According to r2SCAN, harmonic, 27R-silicon carbide (SiC) has an upper-to-lower edge frequency ratio of the lowest phonon band gap (r2SCAN, 1 if no gap) of 1.17, a phonon zero-point energy computed with the r2SCAN functional of 112.0 meV atom⁻¹ and a r2SCAN vibrational entropy at 298 K of 16.2 J/(mol K). Experimentally, SiC (phase not stated) has a standard entropy of 16.61 J/(mol K) (298.15 K). At the r2SCAN level, Rh2CoSn [I4/mmm] shows a Cv(50 K) of 27.6 J/(mol K), a Cv(100 K) of 65.6 J/(mol K), a Cv(200 K) of 89.2 J/(mol K), a Cv(298 K) of 94.8 J/(mol K), a Cv(600 K) of 98.4 J/(mol K) and a Cv(1000 K) of 99.2 J/(mol K). At the PBEsol+DMFT level, the (11-20) surface plane of ScCo2ZnGe2 [P-3m1] (thickness t = 4.0 Å) shows a Sommerfeld constant of 18.084 mJ/(mol K²). According to r2SCAN+rVV10, Ba2InGa2As4 [C2/m] has an E_hull of 107 meV atom⁻¹, an E_coh per atom of 3.58 eV per atom, a total DOS at the Fermi energy of 0.25 per eV per atom, a bare Sommerfeld coefficient of 5.31 mJ/(mol K²) and a D_calc of 5.82 g/cm^3. At the r2SCAN level, CaIr2Si [I41/amd] shows an E_hull of 12 meV atom⁻¹, an E_coh per atom of 6.08 eV per atom, a total DOS at the Fermi energy of 0.36 per eV per atom, a bare Sommerfeld coefficient of 3.40 mJ/(mol K²), a D_calc of 10.41 g/cm^3 and a spin-orbit-corrected formation energy per atom of -0.809 eV per atom. According to PBEsol+DMFT, Sc2NiAg [P4/mmm] has a Sommerfeld constant of 7.812 mJ/(mol K²). At the r2SCAN level, MnFe4IrSi2 [P-4m2] shows an E_hull of 100 meV atom⁻¹, an E_coh per atom of 5.07 eV per atom, a total DOS at the Fermi energy of 0.46 per eV per atom, a bare Sommerfeld coefficient of 8.72 mJ/(mol K²), a D_calc of 9.24 g/cm^3 and a spin-orbit-corrected formation energy per atom of -0.278 eV per atom. At the r2SCAN level, ScZrTe [P4/nmm] shows an E_hull of 68 meV atom⁻¹, an E_coh per atom of 4.82 eV per atom, a total DOS at the Fermi energy of 0.65 per eV per atom, a bare Sommerfeld coefficient of 4.59 mJ/(mol K²), a D_calc of 6.40 g/cm^3 and a spin-orbit-corrected formation energy per atom of -0.818 eV per atom. At the PBEsol level, NiCuSb2 [P-3m1] shows a lowest ω_opt(Γ) (< 0 if imaginary) of 116.8 cm^-1, a direction-averaged CLTE at 300 K of 13.37 ppm/°C, a linear thermal expansivity normal to the c-axis at 300 K of 12.19 ppm/°C, a c-axis coefficient of thermal expansion (CTE) at 300 K of 15.71 ppm/°C, a Grüneisen γ(300 K) of 1.942 and a heat capacity at 300 K under constant pressure of 99.12 J/(mol K). At the PBEsol+DMFT level, the (100) surface plane of WMo2Ge6 [Fmmm] (thickness t = 7.0 Å) shows a Sommerfeld constant of 17.028 mJ/(mol K²). At the r2SCAN level, Ni2Ga2Ge [P-3m1] shows an E_hull of 51 meV atom⁻¹, an E_coh per atom of 4.08 eV per atom, a total DOS at the Fermi energy of 0.27 per eV per atom, a bare Sommerfeld coefficient of 3.15 mJ/(mol K²) and a D_calc of 7.99 g/cm^3. At the r2SCAN level, Pd5BiTe [P4/mmm] shows an E_hull of 41 meV atom⁻¹, an E_coh per atom of 3.82 eV per atom, a total DOS at the Fermi energy of 0.64 per eV per atom, a bare Sommerfeld coefficient of 10.57 mJ/(mol K²), a D_calc of 11.18 g/cm^3 and a spin-orbit-corrected formation energy per atom of -0.206 eV per atom. At the r2SCAN+U level, BiNi2InO6 [R3] shows a Cv(50 K) of 26 J/(mol K), a Cv(100 K) of 77 J/(mol K), a Cv(200 K) of 157 J/(mol K), a Cv(298 K) of 197 J/(mol K), a Cv(600 K) of 234 J/(mol K) and a Cv(1000 K) of 244 J/(mol K). According to r2SCAN, Cu2PtGa [P21/m] has an E_hull of 40 meV atom⁻¹, an E_coh per atom of 4.39 eV per atom, a total DOS at the Fermi energy of 0.25 per eV per atom, a bare Sommerfeld coefficient of 2.40 mJ/(mol K²), a D_calc of 12.25 g/cm^3 and a spin-orbit-corrected formation energy per atom of -0.301 eV per atom. At the r2SCAN level, VZn15 [P-6m2] shows an E_hull of 21 meV atom⁻¹, an E_coh per atom of 1.68 eV per atom, a total DOS at the Fermi energy of 0.26 per eV per atom, a bare Sommerfeld coefficient of 9.9 mJ/(mol K²) and a D_calc of 7.54 g/cm^3. According to r2SCAN, Sr3AgIn [Cmcm] has an E_hull of 63 meV atom⁻¹, an E_coh per atom of 2.44 eV per atom, a total DOS at the Fermi energy of 0.75 per eV per atom, a bare Sommerfeld coefficient of 8.80 mJ/(mol K²) and a D_calc of 4.42 g/cm^3. According to r2SCAN, skutterudite LaRu4Sb12 has an E_hull of 0.0 meV atom⁻¹, an E_coh per atom of 3.92 eV per atom, a total DOS at the Fermi energy of 0.49 per eV per atom, a bare Sommerfeld coefficient of 19.4 mJ/(mol K²), a D_calc of 8.18 g/cm^3 and a spin-orbit-corrected formation energy per atom of -0.412 eV per atom. Measurements on LaRu4Sb12 (Im-3) find a Sommerfeld coefficient of 37.1 mJ/(mol K²). According to r2SCAN, quasi-harmonic to first order, at constant pressure, with the electrons' part, if any, SrIr6B4 [P6/mmm] has a r2SCAN-calculated heat capacity Cp at 300 K of 233 J/(mol K). At the r2SCAN+rVV10 level, LiZrCl4 [P2/m] shows an E_hull of 46 meV atom⁻¹, an E_coh per atom of 4.23 eV per atom, a total DOS at the Fermi energy of 0.22 per eV per atom, a bare Sommerfeld coefficient of 3.12 mJ/(mol K²) and a D_calc of 3.00 g/cm^3. At the r2SCAN+rVV10 level, La3CoSb [Pm-3m] shows an E_hull of 106 meV atom⁻¹, an E_coh per atom of 4.67 eV per atom, a total DOS at the Fermi energy of 0.64 per eV per atom, a bare Sommerfeld coefficient of 7.60 mJ/(mol K²), a D_calc of 6.90 g/cm^3 and a spin-orbit-corrected formation energy per atom of -0.574 eV per atom. According to r2SCAN, YPt2Au [I-4m2] has an E_hull of 70 meV atom⁻¹, an E_coh per atom of 5.63 eV per atom, a total DOS at the Fermi energy of 0.24 per eV per atom, a bare Sommerfeld coefficient of 2.28 mJ/(mol K²), a D_calc of 15.56 g/cm^3 and a spin-orbit-corrected formation energy per atom of -0.873 eV per atom. According to r2SCAN+U, low-temperature NaTiSi2O6 pyroxene has a vib. entropy (50 K) of 6 J/(mol K), a vib. entropy (100 K) of 30 J/(mol K), a vib. entropy (200 K) of 94 J/(mol K), a vib. entropy (298 K) of 152 J/(mol K), a vib. entropy (600 K) of 289 J/(mol K) and a vib. entropy (1000 K) of 406 J/(mol K). At the r2SCAN, quasi-harmonic to first order, at constant pressure, with the electrons' part, if any level, TaNbC2 [R-3m] shows a r2SCAN-calculated heat capacity Cp at 300 K of 76.4 J/(mol K). At the r2SCAN level, Sc4AgInGa2 [R-3m] shows an E_hull of 54 meV atom⁻¹, an E_coh per atom of 3.89 eV per atom, a total DOS at the Fermi energy of 0.72 per eV per atom, a bare Sommerfeld coefficient of 13.60 mJ/(mol K²) and a D_calc of 5.63 g/cm^3. According to r2SCAN, Mg17PdAl11 [Cm] has an E_hull of 13 meV atom⁻¹, an E_coh per atom of 2.59 eV per atom, a total DOS at the Fermi energy of 0.34 per eV per atom, a bare Sommerfeld coefficient of 22.9 mJ/(mol K²) and a D_calc of 2.41 g/cm^3. According to r2SCAN, La2Ir4ZnP3 [P-4m2] has an E_hull of 56 meV atom⁻¹, an E_coh per atom of 5.80 eV per atom, a total DOS at the Fermi energy of 0.41 per eV per atom, a bare Sommerfeld coefficient of 9.6 mJ/(mol K²), a D_calc of 11.65 g/cm^3 and a spin-orbit-corrected formation energy per atom of -0.983 eV per atom. At the r2SCAN level, Co21Ga2B6 [Fm-3m] shows an E_hull of 33 meV atom⁻¹, an E_coh per atom of 5.01 eV per atom, a total DOS at the Fermi energy of 0.89 per eV per atom, a bare Sommerfeld coefficient of 60.9 mJ/(mol K²) and a D_calc of 8.53 g/cm^3. At the r2SCAN level, BaAl4O7 [Pnma] shows a vib. entropy (50 K) of 22 J/(mol K), a vib. entropy (100 K) of 62 J/(mol K), a vib. entropy (200 K) of 143 J/(mol K), a vib. entropy (298 K) of 214 J/(mol K), a vib. entropy (600 K) of 378 J/(mol K) and a vib. entropy (1000 K) of 520 J/(mol K). At the PBEsol+DMFT level, MnCoAl2 [P4/mmm] shows a Sommerfeld constant of 33.004 mJ/(mol K²). According to r2SCAN, La2Pd4GaSb3 [P-4m2] has an E_hull of 15 meV atom⁻¹, an E_coh per atom of 4.45 eV per atom, a total DOS at the Fermi energy of 0.42 per eV per atom, a bare Sommerfeld coefficient of 9.8 mJ/(mol K²), a D_calc of 8.61 g/cm^3 and a spin-orbit-corrected formation energy per atom of -0.970 eV per atom. According to r2SCAN, PuCoGeH2 [Cmcm] has an E_hull of 13 meV atom⁻¹, an E_coh per atom of 3.76 eV per atom, a total DOS at the Fermi energy of 0.40 per eV per atom, a bare Sommerfeld coefficient of 4.75 mJ/(mol K²), a D_calc of 10.77 g/cm^3 and a spin-orbit-corrected formation energy per atom of -0.463 eV per atom. At the r2SCAN level, SrMg2Ir2 [I4/mmm] shows an E_hull of 75 meV atom⁻¹, an E_coh per atom of 4.18 eV per atom, a total DOS at the Fermi energy of 0.17 per eV per atom, a bare Sommerfeld coefficient of 2.05 mJ/(mol K²), a D_calc of 8.18 g/cm^3 and a spin-orbit-corrected formation energy per atom of -0.267 eV per atom.